| compound | symmetry | functional | formation energy per atom [eV atom⁻¹] | experimental value |
|---|---|---|---|---|
| monoclinic Al₁₆SbAs₁₅S₄₈ | Cm, No. 8 | optB86b-vdW | -0.63 | - |
| tetragonal BaHgICl | P4/nmm, No. 129 | r2SCAN | -1.82 | - |
| tetragonal Ca₄AgIn₃ | P4/mmm, No. 123 | r2SCAN | -0.50 | - |
| tetragonal ThCr₂Si₂C | P4/mmm, No. 123 | r2SCAN | -0.45 | - |
| cubic LiZnN (lithium zinc nitride) | F4̄3m, No. 216 | r2SCAN | -0.39 | formation enthalpy -137 kJ/mol (powder, high-temperature oxide melt drop solution calorimetry) |
| monoclinic GdSbI₆ | C2, No. 5 | r²SCAN+rVV10 | -0.98 | - |
| monoclinic TaWTe₄ | Cm, No. 8 | r²SCAN+rVV10 | -0.26 | - |
| Mg18Al11 | Cm | r2SCAN | -0.01 | - |